Simulation summary

Crystal  Symmetry  Case  experiment  Theory  Remark  Result
Zn2BeO3  Imm2  Tb dopant on a Zn site (TbZn), at the defect's most favorable μ limit  -  r²SCAN with HSE06 band edges  -  formation energy (E_F = E_g/2) 0.83 eV
FePd6In  P4/mmm  -  -  r²SCAN  -  g(E_F) 0.58 per eV per atom
Y2RhSnSi  C2/m  -  -  r²SCAN  -  mean atoms-in-molecules (AIM) charge on Y 1.61 e; mean atoms-in-molecules (AIM) charge on Rh -1.27 e; mean atoms-in-molecules (AIM) charge on Sn -1.52 e; mean atoms-in-molecules (AIM) charge on Si -0.43 e
CH5N5O6PbS  P-1  -  -  r²SCAN+rVV10  -  first-neighbor distance r(N–H) 1.01 Å; first-neighbor distance r(N–O) 1.23 Å; first-neighbor distance r(C–N) 1.32 Å; first-neighbor distance r(C–S) 1.72 Å; first-neighbor distance r(Pb–N) 2.57 Å
SrMg2InSn  I4mm  +1.8% shear deformation between [110] and [001]  -  HISS+SOC  -  calculated energy gap 0.00 eV
ordered Cs0.25K0.25Rb0.5MgP  I4mm  -1% (100) biaxial strain  -  PBEsol  -  average volume per atom 25.9 Å³ per atom
Y3Rh3In2Sn  Amm2  -  -  r²SCAN  -  first-neighbor distance r(Rh–Sn) 2.70 Å; first-neighbor distance r(Rh–In) 2.76 Å; first-neighbor distance r(Y–Rh) 2.97 Å
beta-PdCu  -  at 12 GPa  PdCu (Pm-3m) at ambient pressure: band gap 0 eV (metallic, no gap)  HSE06  -  calculated energy gap 0.00 eV
Cs2TaOBrF4  I4mm  -  -  PBEsol  -  orientationally averaged electronic relative permittivity ε_r,∞ 2.367; static refractive index n(0) averaged over directions 1.538; linear birefringence (e-ray index minus o-ray index) 0.019
Ra2NBr  R-3m  -  -  r²SCAN with spin–orbit coupling  -  spin splitting of the valence band 0.00 meV; valence-band linear Rashba/Dresselhaus spin-splitting coefficient 0.00 eV Å; spin splitting Δ_CB 0.00 meV; spin-splitting coefficient α_CB 0.00 eV Å
Ca3In2O6  Pmc21  -  -  r²SCAN  -  effective mass of electrons 0.38 m_e
La2Zn2Si3  Cmcm  -  -  r²SCAN  -  interband contribution to ε_2 at 3 eV 16; interband contribution to ε_2 at 5 eV 7.4
rock salt LaO  -  -  -  r²SCAN  -  first-step aluminum uptake by weight of starting material 2.5 %
YHBr2  P6_3/mmc  -  -  r²SCAN+D3(BJ)  -  softest optical mode frequency at q = 0 (negative if unstable) 18.58 cm^-1
ordered W0.5Mo0.5O3  P2_1/c  -  -  r²SCAN  -  bulk modulus B 47 GPa
Ag5BiF8  I-4m2  -  -  r²SCAN  -  E_hull 7 meV/atom; energy of cohesion 3.26 eV atom⁻¹; mass density 7.21 g cm⁻³; formation energy per atom including spin-orbit coupling -1.524 eV atom⁻¹
MgAu4  I4/m  -  -  r²SCAN  -  nearest-neighbour spacing d(Au–Au) 2.88 Å; first-neighbor distance r(Mg–Au) 2.90 Å
V3W  Immm  -  -  r²SCAN  -  V 3d projected DOS at the Fermi level (states/eV per V atom) 1.32; W 5d projected DOS at the Fermi level (states/eV per W atom) 0.48
half-Heusler ScPtSb  F-43m  -  -  HSE06  -  calculated direct band gap 1.37 eV; mass density 9.44 g cm⁻³; energy above the convex hull of competing phases -299 meV/atom
Cu2CdSiSe4  Pc  -  -  r²SCAN+rVV10  -  lattice contribution to the thermal conductivity along a at room temperature (Boltzmann transport, r2SCAN functional) 2.30 W m⁻¹ K⁻¹; lattice thermal cond. κ_latt ∥ b (T = 300 K, r2SCAN, Boltzmann eq.) 2.35 W m⁻¹ K⁻¹; lattice thermal conductivity along [001] at room temperature obtained by solving the BTE with r2SCAN force constants 2.65 W m⁻¹ K⁻¹; MFP below which phonons contribute 50% of κ_lat at room temperature (r²SCAN, BTE) 101.6 nm; average LTC at room temperature excluding isotope scattering, from r2SCAN Boltzmann transport calculations 2.45 W m⁻¹ K⁻¹; four-phonon contribution to the total scattering rate of heat-carrying phonons at room temperature (BTE, r2SCAN) 15.3 %
Bi3ScO7  C222_1  positive charge carriers (holes)  -  HSE06 with spin–orbit coupling  -  thermopower S with 1e+18 carriers/cm³ at 600 K -87 μV/K; thermopower S with 1e+19 carriers/cm³ at 600 K -58 μV/K; thermopower S with 1e+20 carriers/cm³ at 600 K 144 μV/K; thermopower S with 1e+21 carriers/cm³ at 600 K 119 μV/K
rhombohedral Ba3As2O8(0001)/perovskite SrBiO3(011)  -  -  -  r²SCAN+rVV10 with HSE06 band edges  -  valence band offset E_v(Ba3As2O8) − E_v(SrBiO3) -2.52 eV; conduction band offset E_c(Ba3As2O8) − E_c(SrBiO3) 2.66 eV
La3Ni  Pnma  -  -  HSE06  -  cell length a 7.157 Å; unit-cell edge length b 10.322 Å; cell length c 6.710 Å
C13H13ClN2O  P-1  -  -  r²SCAN+rVV10  -  calculated energy gap 1.88 eV
Tl3Ce2US6  C2/m  -  -  r²SCAN+rVV10  -  E_hull 44 meV/atom; energy of cohesion 4.91 eV atom⁻¹; mass density 6.59 g cm⁻³
SrCaNBr  P6_3mc  in the SrCaNI lattice  -  PBEsol  -  softest optical mode frequency at q = 0 (negative if unstable) 34.86 cm^-1; orientationally averaged electronic relative permittivity ε_r,∞ 4.994; static refractive index n(0) averaged over directions 2.235; linear birefringence (e-ray index minus o-ray index) -0.051
ZrRhGa5  P4/mmm  -  -  r²SCAN  -  shear modulus μ 53 GPa; modulus of elasticity in tension 138 GPa
TiV2O6  Cm  -  -  r²SCAN+U  -  average second-order on-site IFC of Ti atoms 325 N/m; average second-order on-site IFC of V atoms 404 N/m; average second-order on-site IFC of O atoms 229 N/m
Ba2MnTaO6  I4/mmm  (1 0 1) surface plane, terminated by half a layer of Mn, with BaO2 beneath  -  r²SCAN+U  -  surface energy σ 1.38 J m-2
GeS/GaSe vdW heterojunction  -  -  -  HSE06 with r²SCAN's spin-orbit shift  -  calculated bandgap of GaSe 2.983 eV; calculated bandgap of GeS 2.380 eV
Mn5Ru3  Cmmm  -  -  r²SCAN  -  interband contribution to ε_2 at 0.5 eV 81; interband contribution to ε_2 at 0.75 eV 61; interband contribution to ε_2 at 1 eV 44; interband contribution to ε_2 at 1.25 eV 38; interband contribution to ε_2 at 1.5 eV 35; interband contribution to ε_2 at 2 eV 34
LiSr2CuAs2  P-6m2  -  -  LDA  doubtful: the result may owe much to the strain of another method's geometry  calculated direct gap E_g,dir 0.299 eV